Computed values

When KSrPdH4 (space group #107) is calculated with r2SCAN, the magnetic moment is 0.0 μB/atom.
When LuScS2 (space group R-3m) is calculated with r2SCAN, the formation energy from the elements is -2.1 eV per atom.
When ordered Ta0.5Nb0.5Al3 (space group #65) is calculated with vdW-DF-cx, the density of electronic states g(E) within roughly 0.4 eV on either side of the Fermi level is 0.170 states/eV per atom, the highest zone-center phonon frequency of the computed cell is 398.5 cm⁻¹ and the energy of mixing ΔE_mix (reference states: TaAl3 and NbAl3, both in space group I4/mmm) is -1.058 meV atom⁻¹.
When L12 TiRh3 is calculated with PBE+SOC, the density of electronic states g(E) within roughly 0.2 eV on either side of the Fermi level is 0.921 states/eV per atom and the ⟨vF⟩ is 3.961 10⁵ m/s.
We ran r²SCAN+rVV10 on KSrCeSbO6 (space group #146) and found that its atomic volume is 14 A^3/atom.
We ran r2SCAN on Ba2PdSn (space group #38) and found that its atomic volume is 36 A^3/atom.
When antifluorite Na2Te is calculated with PBEsol on HSE06 bands with spin–orbit coupling, the directionally averaged electron mobility at 300 K is 133.1 cm2/V·s.
Experimentally, Al2Cu (I4/mcm) has a volume of 14.96 Å³/atom (diffraction). When Al2Cu (space group P-3m1) is calculated with SevenNet-l3i5 (machine-learned potential), the atomic volume is 15 A^3/atom.